- Ba2SrAg3 [P4/mmm]: r²SCAN PDOS(E_F) of barium 5d orbitals per eV per atom of Ba 1.32, PDOS(E_F) of strontium 4d orbitals per eV per atom of Sr 1.04, PDOS(E_F) of silver 4d orbitals per eV per atom of Ag 0.038
- PbZr3O4F6 [Fm-3m]: r²SCAN lead 6s occupation number per atom 1.9, occupied Pb 6s band centre relative to the VBM -5.83 eV, lead 6p occupation number per atom 0.7, occupied Pb 6p band centre relative to the VBM -4.17 eV, zirconium 4d occupation number per atom 1.6, occupied Zr 4d band centre relative to the VBM -4.79 eV
- YMnAl2 [Cmcm, #63]: PBEsol bulk modulus K 83 GPa
- Tl2HgSe2 [Pbam, #55], (010) slab, 22.8 Å film: PBEsol surface EA 4.7 eV
- ScTi2Cu4 [I4/mmm, #139]: r²SCAN intensity reflection coefficient at 450 nm 47 %, intensity reflection coefficient at 550 nm 53 %, intensity reflection coefficient at 633 nm 57 %, intensity reflection coefficient at 650 nm 57 %
- Ca3SiO [Imma, #74], S replacing O (S(O)), 1 in 6: HSE06 (remark: doubtful: it includes the strain energy of another functional's geometry) substitution energy E_sub 3.3 eV
- RbNa6BiO6 [R-3m, #166]: r²SCAN abs(C_Q) for Na 4.66 MHz, maximum sodium nuclear quadrupole resonance (NQR) frequency 2.63 MHz, EFG tensor eigenvalue V_zz for Bi 3.16 ×10²¹ V/m², η_Q(Bi) 0.00, abs(C_Q) for Bi 32.2 MHz, maximum bismuth nuclear quadrupole resonance (NQR) frequency 5.37 MHz
- orthorhombic Ag2O3(110)/tetragonal AgYTe2(101): r2SCAN+rVV10 W_sep 3.80 J/m^2, shortest distance across the interface 1.89 Å, interfacial dipole energy 1.34 eV
- RbSb2(C2O4)F5 [P2_12_12_1, #19]: r²SCAN carbon 2p occupation number per atom 1.9, occupied C 2p band centre relative to the VBM -6.85 eV, oxygen 2p occupation number per atom 4.7, occupied O 2p band centre relative to the VBM -3.85 eV, fluorine 2p occupation number per atom 5.6, occupied F 2p band centre relative to the VBM -3.78 eV
- NiPtBi2 [P-3m1, #164]: PBEsol density of states N(E) averaged over approximately E_F ± 0.2 eV 0.543 states/eV per atom, avg. Fermi velocity v_F 7.436 10⁵ m/s, Voigt–Reuss–Hill shear modulus 37.16 GPa, aggregate Young's modulus Y (VRH) 100.4 GPa, c11 151.8 GPa, c12 89.66 GPa
- C14H12O8S4 [P-1]: r2SCAN+rVV10 theoretical energy band gap 0.9 eV
- CuCoTeO6 [Pc, #7]: r2SCAN+U shifted to the HSE06 gap long-wavelength index of refraction 2.62, high-frequency dielectric constant 6.84, n(589 nm) 3.11, long-wavelength Δn 0.096, Δn(589 nm) 0.073, direct absorption edge (α = 1 μm⁻¹) 2.26 eV
- Ni2B [I4/mcm, #140], at 8 GPa: PBEsol lowest optical-branch frequency at the BZ center (negative for an imaginary mode) 170.4 cm⁻¹
- MnFeCo6 [Amm2, #38]: r²SCAN maximum local moment m_max 3.38 Bohr magnetons, magnetization 2.28 T, spin polarization ratio at the Fermi energy (absolute value) 59 %, lowest energy among non-FM spin configurations, referenced to FM 169 meV per magnetic atom
- W2Ru5Ir [I4/mmm, #139]: r²SCAN DOS at E_F 0.71 per eV per atom
- CaMg2Pd3 [P4/mmm, #123]: HSE06 theoretical energy band gap 0.0 eV
- CaO, +1% biaxial strain in the (110) plane: PBEsol0 lowest optical-branch frequency at the BZ center (negative for an imaginary mode) 269.3 cm⁻¹
- α-Ga2O3 [R-3c, #167], +0.75% shear strain between [0001] and [11-20]: r²SCAN E_strained − E_unstrained 0.163 meV atom⁻¹, shear stress component 0.657 GPa
- Tl2MnF5 [P4/mmm, #123]: r2SCAN+U theoretical direct band gap 2.23 eV, theoretical E_g^SOC 2.07 eV
- MgHfFe4 [F-43m, #216]: r²SCAN PDOS(E_F) of hafnium 5d orbitals per eV per atom of Hf 0.99, PDOS(E_F) of iron 3d orbitals per eV per atom of Fe 1.26
- amorphous Al2O3, interstitial F: HSE06 (remark: this method failed its lab check; a learned potential made the glass) site-to-site spread (1σ) of the (0/-1) transition level above the valence band maximum 0.15 eV
- Ba5GeBr4 [I4/m, #87]: r²SCAN density 4.76 g/cc, ΔE vs. competing phases 11 meV atom⁻¹, E_coh per atom 3.67 eV per atom, electronic density of states at the Fermi level N(E_F) 0.43 per eV per atom
- NiSb2 [Fm-3m, #225]: HSEsol V/N 21 Å³ per atom; vs experiment: NiSb2 (Pnnm): volume = 19.00 Å³/atom (diffraction)
- Zr2V2C3 [C2/m, #12]: r²SCAN V/N 12 Å³ per atom
- K2NiF4-type Ba2RuO4 [I4/mmm]: r²SCAN mean atomic spin moment of ruthenium including its induced spin density 2.04 Bohr magnetons
- Mg2OSe [Pmmn, #59], F replacing O (F(O)), in the growth that favours it most: r2SCAN with HSE06 band edges energy of formation for net charge +1 with the electron chemical potential at the VBM -1.81 eV, energy of formation for net charge 0 with the electron chemical potential at the VBM 1.75 eV, energy of formation for net charge -1 with the electron chemical potential at the VBM 5.97 eV
- FrCr3Se3 [P6_3/m, #176]: r2SCAN with spin–orbit coupling Se orbital moment for magnetization along the a axis -0.001 Bohr magnetons
- AlVO4 [C2/m, #12]: r²SCAN theoretical direct band gap 2.75 eV
- Sr2Sn2As2P [C2/m, #12]: r2SCAN+rVV10 shear elastic modulus 20.8 GPa, Young's modulus of elasticity 54.2 GPa, negative ratio of transverse to axial strain 0.30, density 4.87 g/cc, bulk modulus 45.6 GPa, Ranganathan–Ostoja-Starzewski anisotropy index 1.1
- Sr2RhIr [Cm]: r2SCAN+rVV10 rhodium 4d occupation number per atom 8.4, barycentre of the filled part of the Rh 4d band referenced to the Fermi energy -2.67 eV, iridium 5d occupation number per atom 8.2, barycentre of the filled part of the Ir 5d band referenced to the Fermi energy -2.56 eV
- Zr3Zn [Pmmm, #47]: optB86b-vdW V/N 20 Å³ per atom
- Ba3IrPt [R-3m]: r2SCAN+rVV10 V/N 41 Å³ per atom